Computed values

DFT (r2SCAN) gives Y3Au3Sb4 (space group I-43d, cubic) a mass density of 9.17 g/cm^3 and an energy above the convex hull of competing phases of -44 meV per atom. In the lab, Y3Au3Sb4 (I-43d) shows a density of 9.35 g/cm³ (directly measured density).
PBEsol+D3(BJ) predicts that stishovite (SiO2) (space group P42/mnm) (-1% uniaxial strain along [110]) has an energy relative to the unstrained structure of 1.476 meV per atom and a uniaxial stress (+ tensile, − compressive) of -6.250 GPa.
PBE+D3(BJ) predicts that 6H-silicon carbide has an average electron effective mass of 0.49 mₑ. Measurements on it find an electron mass of 0.69 m_e (6H).
r2SCANh gives BC4N (space group P3m1, trigonal) a volume of 5.7 Å^3/atom.
DFT (PBEsol) predicts that nickeline (nickel arsenide) has a volume of 13.9 Å^3/atom. In the lab, NiAs (P63/mmc) shows a volume of 14.07 Å³/atom (diffraction).
a symmetry test for polarity (on r2SCAN+rVV10's structure) gives PbBi2Se4 (space group R-3m, rhombohedral) an intrinsic coercive field of 0.0 MV/cm.
DFT (r2SCAN) gives NbPt2 (space group Immm, orthorhombic) (wavelength: 633, thickness: 10) a C* of 2, a solar absorptance of a flat surface of 40 %, a light transmittance τv of a layer of thickness 10 nm under daylight illumination of 18 %, a spectral width of the hyperbolic region of 0.00 eV and a difference in %R between polarizations (λ = 633 nm) of 5 points.
RPBE gives ordered GeTe0.25S0.75 (space group Pm-3m, cubic) a volume of 22.7 Å^3/atom.